Table 4. First electron affinity of some elements
Element	EA (eV)
hydrogen	0.75
helium	unbound
lithium	0.62
beryllium	unbound